First-principles data

We ran r2SCAN+rVV10 on CaLaCuTeS2 (Cmcm) and found that its 44 component of the elastic stiffness tensor in Voigt notation is 1.2 GPa, its 55 component of the elastic stiffness tensor in Voigt notation is 25.4 GPa and its 66 component of the elastic stiffness tensor in Voigt notation is 23.0 GPa. When Ca3PdCu (P21/m) is calculated with r2SCAN meta-GGA, the 46 component of the elastic stiffness tensor in Voigt notation is -0.1 GPa. When ScPt5In2 (I4/mmm) ((001)-plane biaxial strain: +1.5%) is calculated with r2SCAN meta-GGA, the (001) out-of-plane strain is -1.781 %. When wollastonite (calcium metasilicate) (P-1) is calculated with r2SCAN meta-GGA, the highest polar longitudinal optical phonon frequency is 1135 cm-1. When cadmium(II) oxide (Fm-3m) is calculated with PET-OMat-S (machine-learned potential) (remark: without LO-TO splitting), the highest Γ-point phonon frequency is 232 cm-1. In the lab, it shows a highest zone-centre phonon of 262 cm⁻¹ (rocksalt, infrared measurements). We ran r2SCAN meta-GGA on CdGe2ZnO4 (Cmmm) and found that its enthalpy of formation is -0.93 eV atom⁻¹. When KNa2InCl4 (P2/m) is calculated with r2SCAN+rVV10, the average Bader volume of K is 20.6 Å³, the average Bader volume of Na is 9.4 Å³, the average Bader volume of In is 29.7 Å³ and the average Bader volume of Cl is 34.7 Å³. We ran PET-OMat-S (machine-learned potential) on Hf3Pd2CuZn3 (P-62m) and found that its G_H is 46.26 GPa, its E_Hill is 123.3 GPa, its C11 is 183.4 GPa, its C12 is 87.16 GPa, its C13 is 107.7 GPa and its C33 is 140.2 GPa. We ran HSE06 + spin-orbit coupling on AgGe2As3 (Cc) and found that its intrinsic carrier concentration at 300 K is 1.6e+19 per cm³, its intrinsic carrier concentration at 600 K is 2.9e+19 per cm³ and its intrinsic carrier concentration at 900 K is 5.2e+19 per cm³. When I-42d CuGaSe2(110) on F-43m GaAs(110) is calculated with r2SCAN+rVV10 with dielectric-dependent hybrid r2SCAN band edges, the valence-band edge of the film above that of the substrate is -0.15 eV. When NiRh2Pt (I-4m2) is calculated with r2SCAN meta-GGA, the Ni 3d electron count per atom (filled states) is 8.7, the occupied Ni 3d band center relative to the Fermi level is -2.08 eV, the Rh 4d electron count per atom (filled states) is 8.2, the occupied Rh 4d band center relative to the Fermi level is -3.00 eV, the Pt 5d electron count per atom (filled states) is 8.9 and the occupied Pt 5d band center relative to the Fermi level is -3.97 eV. We ran r2SCAN+rVV10, for the best-conducting or the mean polarisation on ScTe3 (Cmcm) and found that its energy of the first plasmon for the polarisation of highest conductivity or averaged over polarisations is 5.95 eV. We ran AM05 on MnCoPtNi (Pmmm) and found that its enthalpy of formation is -0.12 eV atom⁻¹. We ran r2SCAN meta-GGA on Ti2VIr3 (P4/mmm) and found that its a-axis length is 2.863 Å, its c is 10.63 Å, its volumetric mass density is 13.79 g/cm^3, its mean nearest-neighbor separation is 2.674 Å and its minimum interatomic distance is 2.646 Å. When the Pd vacancy in Ti2Pd2AlSb (I-42d) (under the most favorable growth conditions for the defect) is calculated with r2SCAN with HSE06 band edges (remark: further charges may be stable), the defect formation energy at the valence band maximum (q = +2) is 2.27 eV, the defect formation energy at the valence band maximum (q = +1) is 1.91 eV, the defect formation energy at the valence band maximum (q = 0) is 2.11 eV, the defect formation energy at the valence band maximum (q = -3) is 4.79 eV and the defect formation energy at the valence band maximum (q = -4) is 6.00 eV. When GaTiV3Se8 (R3m) is calculated with r2SCAN meta-GGA, the energy above the ground-state hull is 0.0 meV atom⁻¹, the cohesive energy is 4.25 eV atom⁻¹ and the volumetric mass density is 5.38 g/cm^3. When V2Fe3Ge2 (R3m) is calculated with r2SCAN meta-GGA, the vibrational free energy at 50 K is 46 meV atom⁻¹, the vibrational free energy at 100 K is 44 meV atom⁻¹, the vibrational free energy at 200 K is 34 meV atom⁻¹, the vibrational free energy at 298 K is 14 meV atom⁻¹, the vibrational free energy at 600 K is -87 meV atom⁻¹ and the vibrational free energy at 1000 K is -280 meV atom⁻¹. When UAu2Sn (I4/mmm) is calculated with r2SCAN meta-GGA, the lightness (L*) is 84, the a* (CIELAB colour) is 0.00, the CIELAB b* (+ yellow, − blue) is 13 and the C* is 13. We ran r2SCAN+rVV10 on NaMgInCl6 (P-31c) and found that its In 5s electron count per atom (filled states) is 0.8, its centre of gravity of the occupied In 5s states with respect to the top of the valence band is -5.92 eV, its In 5p electron count per atom (filled states) is 1.4, its Cl 3p electron count per atom (filled states) is 5.6 and its centre of gravity of the occupied Cl 3p states with respect to the top of the valence band is -1.28 eV. When TlInPo2 (I4/mcm) is calculated with r2SCAN+rVV10, the V_zz(Tl) is 2.41 ×10²¹ V/m², the asymmetry parameter of the electric field gradient at Tl is 0.00, the V_zz(In) is -0.27 ×10²¹ V/m², the asymmetry parameter of the electric field gradient at In is 0.00, the In NQCC (absolute value) is 5.07 MHz and the highest NQR transition frequency for In is 0.845 MHz. When hexagonal Hf5Si3(10-10) on top of tetragonal MgAs4(100) is calculated with r2SCAN+rVV10 (remark: this method failed a lab check: work of separation), the interface separation energy is 2.32 J m-2. When HoOsB2 (Pnma) is calculated with r2SCAN meta-GGA, the enthalpy of formation is -0.67 eV atom⁻¹. When YNi12B6 (R-3m) is calculated with r2SCAN meta-GGA, the V_zz(Y) is -3.43 ×10²¹ V/m², the asymmetry parameter of the electric field gradient at Y is 0.00, the V_zz(B) is 0.60 ×10²¹ V/m², the asymmetry parameter of the electric field gradient at B is 0.46, the B NQCC (absolute value) is 0.589 MHz and the highest NQR transition frequency for B is 0.305 MHz. We ran r2SCAN+rVV10 on cubic Ir(111) on top of palmierite-type Sr3V2O8(0001) (remark: this method failed a lab check: work of separation) and found that its interface separation energy is 0.81 J m-2.